{"formula": "monoclinic Ca6Bi2AsP", "sg": "P21/c", "case": "V(Bi)", "xc": "HSE06", "trap level E_t − E_v (2+/3+) [eV]": 0.45, "trap depth E_c − E_t (2+/3+) [eV]": 0.92, "trap level E_t − E_v (+/2+) [eV]": 0.72, "trap depth E_c − E_t (+/2+) [eV]": 0.65, "trap level E_t − E_v (0/+) [eV]": 1.37, "trap depth E_c − E_t (0/+) [eV]": 0.00}
{"formula": "monoclinic PtF4", "sg": "P2/c", "xc": "r2SCAN+rVV10", "energy above the convex hull [meV/atom]": 70, "energy of cohesion [eV per atom]": 3.32, "volumetric mass density [g/cm^3]": 6.76, "formation energy with SOC [eV per atom]": -1.417, "measured": "PtF4 (Fdd2): density 7.08 g/cm³, formation enthalpy -681.2 kJ/mol (at 298 K, by solution calorimetry)"}
{"formula": "tetragonal YPdIn2", "sg": "I4mm", "xc": "r2SCAN", "Pd–In nearest-neighbor distance [Å]": 2.74, "Y–Pd nearest-neighbor distance [Å]": 2.98}
{"formula": "monoclinic Y5Au", "sg": "C2/m", "xc": "r2SCAN", "net magnetic moment μ [μB/atom]": 0.25}
{"formula": "triclinic C14H16MgN2O12", "sg": "P-1", "xc": "HSE06", "calculated minimum direct energy gap [eV]": 3.81, "calculated band gap including spin-orbit coupling [eV]": 3.77}
{"formula": "orthorhombic BaAuGe2", "sg": "Cmcm", "xc": "r2SCAN", "mean Ba Bader volume [Å³]": 26.5, "mean Au Bader volume [Å³]": 25.6, "mean Ge Bader volume [Å³]": 23.4}
{"formula": "tetragonal Mg3ZnIn2(001)", "sg": "P4/mmm", "case": "outermost layer Mg, subsurface Zn and, on the other side, outermost layer In, subsurface Mg", "xc": "r2SCAN", "mean specific surface energy [J m⁻²]": 0.72, "mean surface stress (f_xx + f_yy)/2 (tension positive) [N/m]": 0.2}
{"formula": "monoclinic Fe2O2(TeO3)", "sg": "P21/c", "xc": "r2SCAN+U", "effective mass of electrons [m0]": 8.40}
{"formula": "monoclinic Sr2ZnSbP", "sg": "P21/m", "case": "Li(Sr), Wyck. 2e, frac. coords 0.19 0.25 0.4, defect's lowest-energy growth limit", "xc": "r2SCAN+rVV10 with HSE06 band edges", "formation energy (charge +1, Fermi level at VBM) [eV]": 2.23, "formation energy (charge 0, Fermi level at VBM) [eV]": 1.59, "formation energy (charge -1, Fermi level at VBM) [eV]": 1.60}
{"formula": "Ga3AlAsSb3", "sg": "P3m1", "xc": "HSE12s", "minimum optical phonon frequency ω_min at the Γ point (imaginary modes negative) [cm⁻¹]": 41.76}
{"formula": "triclinic PbMgGe2Cl8", "sg": "P-1", "xc": "HSE06", "calculated minimum direct energy gap [eV]": 4.43, "calculated band gap including spin-orbit coupling [eV]": 3.74, "calculated spin-orbit-corrected direct band-gap energy [eV]": 3.89}
{"formula": "cubic Hf4C3N", "sg": "Pm-3m", "xc": "PBEsol + SOC", "relative increase in electrical resistivity with temperature at 300 K [% per K]": 0.49, "specific electrical resistance at 77 K [μΩ·cm]": 1.2, "8 nm wire resistivity at 300 K along the best of three axes [μΩ·cm]": 26, "current-weighted electron mean free path at 300 K [nm]": 12, "Drude scattering time τ at 300 K [fs]": 14, "κ_el at 300 K from the Wiedemann–Franz relation [W/(m·K)]": 53}